Calculated properties

[r2SCAN+rVV10] Sb4Se3S3 (Pmc21): bulk modulus B = 30 GPa
[r2SCAN+rVV10] NpSe2Br2 (C2/m, No. 12): bulk modulus B = 17 GPa
[r2SCAN] low-temperature Mn4Al11: bulk modulus B = 93 GPa
[r2SCAN] Cr2GaC (R-3m, No. 166): bulk modulus B = 143 GPa [observed: Cr2GaC (P63/mmc): bulk modulus 188 GPa (powder, synchrotron XRD in a diamond anvil cell to 50 GPa)]